Simulation summary

[SevenNet-l3i5 (machine-learned potential)] ZnSn2O3 [P-3m1, no. 164] (remark: without LO-TO splitting): maximum zone-center phonon frequency (no LO-TO splitting) = 461 cm⁻¹
[r2SCAN] NaTe2O6 [P2, no. 3] (remark: without LO-TO splitting): maximum zone-center phonon frequency (no LO-TO splitting) = 765 cm⁻¹
[r2SCAN] Al2Ba3N4 [Pnna, no. 52] (remark: without LO-TO splitting): maximum zone-center phonon frequency (no LO-TO splitting) = 694 cm⁻¹
[PBEsol+U] CoCsBr3 [P63/mmc, no. 194] (remark: without LO-TO splitting): maximum zone-center phonon frequency (no LO-TO splitting) = 219 cm⁻¹
[PBEsol] B2 cobalt monoaluminide (remark: without LO-TO splitting): maximum zone-center phonon frequency (no LO-TO splitting) = 341 cm⁻¹
[PET-MAD-S 1.6 (machine-learned potential)] CsCl-type AgMg, at 15 GPa (remark: without LO-TO splitting): maximum zone-center phonon frequency (no LO-TO splitting) = 279 cm⁻¹
[PBEsol] cubic perovskite caesium calcium fluoride [Pm-3m, no. 221] (remark: without LO-TO splitting): maximum zone-center phonon frequency (no LO-TO splitting) = 362 cm⁻¹
[PET-OMAD-S (machine-learned potential)] epsilon-cobalt monosilicide, at 3 GPa (remark: without LO-TO splitting): maximum zone-center phonon frequency (no LO-TO splitting) = 445 cm⁻¹ [expt.: CoSi (P213) at ambient pressure: highest zone-centre phonon = 420 cm⁻¹ (single crystal, infrared reflectivity)]
[PBEsol] cubic tantalum(IV) carbide, at 8 GPa (remark: without LO-TO splitting): maximum zone-center phonon frequency (no LO-TO splitting) = 590 cm⁻¹
[r2SCAN] LaRbO2 [R-3m, no. 166] (remark: without LO-TO splitting): maximum zone-center phonon frequency (no LO-TO splitting) = 418 cm⁻¹
[PET-OMAD-S (machine-learned potential)] zinc-blende gallium monoarsenide, -1.2% uniaxial strain along [110] (remark: without LO-TO splitting): maximum zone-center phonon frequency (no LO-TO splitting) = 259 cm⁻¹ [expt.: unstrained GaAs (F-43m): highest zone-centre phonon = 267.5 cm⁻¹ (zone-centre TO phonon)]
[SevenNet-l3i5 (machine-learned potential)] InScYN3 [I4mm, no. 107] (remark: without LO-TO splitting): maximum zone-center phonon frequency (no LO-TO splitting) = 562 cm⁻¹
[LDA] hcp Cd [P63/mmc], at 1 GPa (remark: without LO-TO splitting): maximum zone-center phonon frequency (no LO-TO splitting) = 130 cm⁻¹
[PBEsol] CaAl2Si2-type Cd2BaAs2 (remark: without LO-TO splitting): maximum zone-center phonon frequency (no LO-TO splitting) = 165 cm⁻¹
[r2SCAN] calcium metagermanate perovskite [Pnma, no. 62] (remark: without LO-TO splitting): maximum zone-center phonon frequency (no LO-TO splitting) = 794 cm⁻¹
[r2SCAN+rVV10] AuSc2GeTe5 [P2/m] (remark: without LO-TO splitting): maximum zone-center phonon frequency (no LO-TO splitting) = 253 cm⁻¹
[PBEsol] LiIrS2O8 [C2/m, no. 12] (remark: without LO-TO splitting): maximum zone-center phonon frequency (no LO-TO splitting) = 1290 cm⁻¹
[PBE] ZrHfCAs [P4/mmm, no. 123] (remark: without LO-TO splitting): maximum zone-center phonon frequency (no LO-TO splitting) = 372 cm⁻¹
[r2SCAN] CsCl-type SbIn [Pm-3m, no. 221] (remark: without LO-TO splitting): maximum zone-center phonon frequency (no LO-TO splitting) = 68 cm⁻¹ [expt.: SbIn (zincblende, F-43m): highest zone-centre phonon = 179.6 cm⁻¹ (300 K, polarized micro-Raman)]
[PBE+rVV10L] cubic tungstia, +1.6% biaxial strain in the (110) plane, other dimensions held (remark: without LO-TO splitting): maximum zone-center phonon frequency (no LO-TO splitting) = 543 cm⁻¹
[PBEsol] rock-salt titanium(III) nitride (remark: without LO-TO splitting): maximum zone-center phonon frequency (no LO-TO splitting) = 536 cm⁻¹
[PET-OMat-S+D3(BJ) (machine-learned potential)] 3C-aluminium nitride (remark: without LO-TO splitting): maximum zone-center phonon frequency (no LO-TO splitting) = 655 cm⁻¹ [expt.: AlN (F-43m): highest zone-centre phonon = 646 cm⁻¹ (film, infrared spectroscopic ellipsometry)]
[r2SCAN+rVV10] germanium(II) sulfide [Cmcm, no. 63] (remark: without LO-TO splitting): maximum zone-center phonon frequency (no LO-TO splitting) = 299 cm⁻¹
[PBEsol] rock-salt yttrium monoselenide [Fm-3m, no. 225] (remark: without LO-TO splitting): maximum zone-center phonon frequency (no LO-TO splitting) = 213 cm⁻¹